tetragonal FeCoAl2 (I4/mmm, No. 139) (double counting: fixed, bands: r2scan, kelvin: 600) was studied in r2SCAN+DMFT at 600 K with a fixed double counting, where its magnetic ions' share of the states at the poorer edge of the gap by DMFT, taken as 0 if there is no gap or a wide band sets it equals 0.00 %.
monoclinic Ti5TaC3 (C2/m, No. 12) was studied in DFT (r2SCAN), where its nearest neighbours (Ti–C) equals 2.11 Å and its nearest neighbours (Ta–C) equals 2.13 Å.
Within r2SCAN+rVV10, Cs2S3 (Cmc21) (at 300 K) is found to have a frequency below which heat is carried in 100 nm grains (50%) of 27 cm-1 and a frequency below which heat is carried in 100 nm grains (90%) of 55 cm-1.
orthorhombic Pd2RhS2 (Ibam, No. 72) was studied in DFT (r2SCAN), where its permittivity at 633 nm (ε1) equals 2.3 and its permittivity at 633 nm (ε2) equals 23.
Within DFT (LDA), rhombohedral ordered Mg0.6Zn0.4Se (R-3m, No. 166) is found to have a volume of 19.3 Å³ per atom.
Within r2SCAN and r2SCAN+rVV10, tetragonal Ba2ZnTe2F2 (P-4m2, No. 115) is found to have a static dielectric constant of 11.6.
the hexagonal BaAgP(0001) surface (P63/mmc, No. 194) (terminated by a half layer of Ba over AgP, from the bulk band edges) was studied in r2SCAN+rVV10 (remark: The ionisation energy lies outside the usual range, so it may be wrong), where its surface ionization energy equals 1.40 eV.
the orthorhombic AgScHfSe4(001) surface (Imma, No. 74) was studied in DFT (r2SCAN), where its surface energy equals 0.56 J/m².
tetragonal Pb2VO4 (I4/mmm, No. 139) was studied in DFT (r2SCAN), where its density equals 9.287 g/cm³, its mean distance to the nearest neighbour equals 2.122 Å, its lattice constant a equals 3.799 Å, its lattice constant c equals 13.11 Å and its mean distance from the Pb site to its 9 nearest neighbours equals 2.698 Å.
Sc3TaRu4 (I4/mmm) was studied in DFT (r2SCAN), where its interband ε2 (3 eV) equals 17 and its interband ε2 (5 eV) equals 14.
monoclinic SrZnB2O5 (C2, No. 5) (T = 600 K) was studied in DFT (r2SCAN), where its frequency below which heat is carried (50%) equals 51 cm-1 and its frequency below which heat is carried (90%) equals 171 cm-1.
Within r2SCAN+rVV10, amorphous titanium lanthanum silicon oxide (La/(Ti+La+Si) = 0.26, Si/(Ti+La+Si) = 0.24) (remark: a learned potential made the glass) is found to have an electronic dielectric constant of 4.14 and a static dielectric constant of 18.3.
Within DFT (r2SCAN), orthorhombic V3RuPd4 (Pmmm, No. 47) is found to have a volume of 14.2 Å³ per atom.
Within DFT (r2SCAN), tetragonal Zr4NiPt (I422, No. 97) is found to have a bulk modulus of 136 GPa.
Within r2SCAN+U+rVV10 shifted to the HSE06 gap, monoclinic LaFe2Br8 (Cm, No. 8) is found to have a refractive index at long wavelengths of 1.97, an electronic permittivity of 3.89, a refractive index at 589 nm of 2.20, a birefringence at long wavelengths of 0.116, a birefringence at 589 nm of 0.171 and an onset of direct absorption at 1 per μm of 1.77 eV.
tetragonal CrIr2Zn2 (I4/mmm, No. 139) was studied in DFT (r2SCAN), where its unscreened plasma energy of free electrons equals 3.01 eV, its least unscreened plasma energy over polarisations equals 2.90 eV, its lowest plasmon equals 19.05 eV, its sunlight absorbed by an opaque piece equals 43 %, its daylight through a 10 nm film equals 11 % and its width of hyperbolic range equals 0.00 eV.
tetragonal TaNb2In (P4/mmm, No. 123) was studied in DFT (r2SCAN), where its width of hyperbolic range equals 0.00 eV and its mean interband ε2 from 800 to 2500 nm equals 47.
hexagonal CaLa3Rh2Si6 (P6/mmm, No. 191) was studied in DFT (r2SCAN), where its wavelength (dip in reflectance) equals 420 nm and its reflectance (dip in reflectance) equals 42 %.
Within DFT (r2SCAN), the hexagonal ZrRuAs(10-10) surface (P-62m, No. 189) (terminated by ZrRuAs over Ru) is found to have a work function of 4.24 eV.
Within r2SCAN+rVV10, amorphous Hf90Ba10 oxide (remark: a learned potential made the glass) is found to have a harmonic heat capacity (500 K) of 0.317 J/(g K) and a harmonic heat capacity (600 K) of 0.327 J/(g K).
α-AgGaO2 (at a pressure of 5 GPa) was studied in M06-SX, where its calculated band gap equals 2.54 eV. As measured, AgGaO2 (3-layer polytype, R-3m) at ambient pressure has a band gap of 2.5 eV (powder, diffuse reflectance).
a zircon-type HfSiO4(101)/cubic Ir(100) junction was studied in r2SCAN+rVV10 (remark: this method missed its lab check), where its static permittivity of the film's bulk crystal along the normal equals 11.4 and its electronic permittivity of the film's bulk crystal along the normal equals 3.77.
Within DFT (r2SCAN), tetragonal ordered In0.5Al0.5P (P-4m2, No. 115) is found to have an electron Frohlich coupling of 0.318, an electron polaron binding of 15 meV, an electron polaron mass of 0.42 m_e, a hole Frohlich coupling of 0.328, a hole polaron binding of 16 meV and a hole polaron mass of 0.48 m_e.
monoclinic K3PuZr2Te6 (C2/m, No. 12) was studied in r2SCAN+rVV10, where its calculated band gap with spin-orbit coupling equals 0.00 eV.